## CuCaTeO5 in C2/c
r2SCAN+U results
energy above the hull (EAH): 43 meV per atom
density: 5.17 g/cc
formation energy E_f calculated with spin–orbit coupling (SOC): -1.698 eV atom⁻¹

## SrGeO4H2 in I-42d
r2SCAN meta-GGA results
average electron effective mass: 0.44 m₀

## AgBF4Cl in P4/nmm
r2SCAN shifted to the HSE06 gap results
high-frequency dielectric constant ε∞: 13.2
long-wavelength refractive-index anisotropy: 4.182
optical anisotropy Δn (589 nm): 0.969
direct absorption edge (α = 1 μm⁻¹): 1.53 eV
computed onset–gap separation (E_onset − E_gap): 0.11 eV

## Ga2Cr2V3 in C2/m
r2SCAN meta-GGA results
mean atoms-in-molecules (AIM) basin volume for V: 12.0 Å3
mean atoms-in-molecules (AIM) basin volume for Cr: 13.3 Å3
mean atoms-in-molecules (AIM) basin volume for Ga: 16.4 Å3

## Zn2FeHf6 in P-62m
r2SCAN + SOC results
m_orb(Fe) for M ∥ [120]: 0.025 μB
orbital moment μL of Fe for spins parallel to the a axis: 0.025 μB

## Pnma CaTiO3(010) on Fd-3m Si(100), fit 2
r2SCAN+rVV10 with HSE06 band edges results
valence band lineup (CaTiO3 measured from Si): -2.75 eV
conduction band lineup (CaTiO3 measured from Si): 0.0628 eV

## PuRhAcO6 in P312
r2SCAN meta-GGA results
electron effective mass for density of states calculations: 11 m₀
conduction band effective density of states Nc at 300 K: 9.5e+20 cm⁻³
E(next same-spin CB) − E(lowest CB): 0.01 eV
E_CBM(opposite spin) − E_CBM: 0.72 eV
hole effective mass mh*: 4.9 m₀
valence band DOS mass: 5.0 m₀

## Y6C2Se2S in C2/m
r2SCAN meta-GGA results
CIELAB lightness: 63
color coordinate a*: -5
colour coordinate b*: 0.00
CIELAB chroma C*: 5

## In11AuRb8 in R-3c
r2SCAN meta-GGA results
cell volume per atom: 40.5 Å^3/atom

## ZnSnP2(100) [I-42d]/GaP(100) [F-43m] heterostructure, fit 2
r2SCAN+rVV10 with dielectric-dependent hybrid r2SCAN band edges results
remark: not checked against measurements
valence band lineup (ZnSnP2 measured from GaP): 0.17 eV
conduction band lineup (ZnSnP2 measured from GaP): -0.36 eV

## Al2Fe3Si3O12 in Cc
r2SCAN+U results
cell volume per atom: 9.6 Å^3/atom
measured: Al2Fe3Si3O12 (Ia-3d): volume 9.54 Å³/atom (100 K, diffraction)

## Au2PdMg in P4/mmm
r2SCAN meta-GGA results
average imaginary part of the interband relative permittivity (800–2500 nm): 33